Y8MgNi2Al (Imm2)
functional: DFT (r2SCAN)
K_0: 56 GPa

La₂Cd₂Ge (#63)
functional: MACE-MPA-0 (machine-learned potential)
K_0: 48 GPa

CdZn₃Se₄ (#5)
functional: r2SCAN+rVV10
K_0: 64 GPa

Au₂SiS₃ (#36)
functional: rVV10
K_0: 27 GPa

tetradymite-type Sb₂Te₂Se (#166)
functional: r2SCAN+D4
K_0: 28 GPa
measured: bulk modulus 44 GPa (powder, high-pressure X-ray diffraction)

HfSnSe₂Te₂ (#164)
functional: rev-vdW-DF2
K_0: 31 GPa

Ni₄Al₃Ge (#229)
functional: DFT (r2SCAN)
K_0: 180 GPa

TiCrSi4C6 (Pmm2)
functional: MACE-MPA-0 (machine-learned potential)
K_0: 187 GPa

Zr₃TiFe₈ (#160)
functional: DFT (r2SCAN)
K_0: 138 GPa

monoclinic Cr₃Se₄
functional: DFT (r2SCAN)
K_0: 70 GPa

Fe₁₅Pd (#221)
functional: DFT (r2SCAN)
K_0: 180 GPa

Nb₆ZnSn (#65)
functional: DFT (r2SCAN)
K_0: 168 GPa

Ni₇O₈ (#225)
functional: r2SCAN+U
K_0: 191 GPa

CuMg2GaS4 (Pmn21)
functional: r2SCAN+rVV10
K_0: 72 GPa

YAgGe2S4 (P2/m)
functional: DFT (PBEsol)
K_0: 76 GPa

SrY₇ (#225)
functional: DFT (r2SCAN)
K_0: 34 GPa